{"compound": "BaPdO3 (barium palladium oxide)", "space_group": "P6322", "system": "on the lattice of CaPdO3", "method": "GGA-PBEsol", "lowest optical phonon at the zone centre (negative if imaginary) [cm⁻¹]": -178.8, "mean electronic relative permittivity": 6.371, "long-wavelength refractive index (mean over directions)": 2.524, "birefringence (extraordinary less ordinary index)": 0.674}
{"compound": "Sn3Pb2Si3 (tin lead silicide)", "space_group": "P3m1", "method": "PET-MAD-S 1.6+D3(BJ) (machine-learned potential)", "lowest optical phonon at the zone centre (negative if imaginary) [cm⁻¹]": 31.57}
{"compound": "alpha-Li2O", "system": "+6.75% shear strain between [001] and [110]", "method": "GGA-PBEsol", "lowest optical phonon at the zone centre (negative if imaginary) [cm⁻¹]": 386.9, "mean electronic relative permittivity": 2.950, "long-wavelength refractive index (mean over directions)": 1.718, "observed": "unstrained Li2O (Fm-3m): electronic permittivity = 2.68 (infrared reflectivity); unstrained Li2O (cubic, Fm-3m): refractive index = 1.644 (at 589 nm, 298 K)"}
{"compound": "CrB-type YSi", "system": "+3% biaxial strain in the (100) plane", "method": "HSE", "lowest optical phonon at the zone centre (negative if imaginary) [cm⁻¹]": 150.0}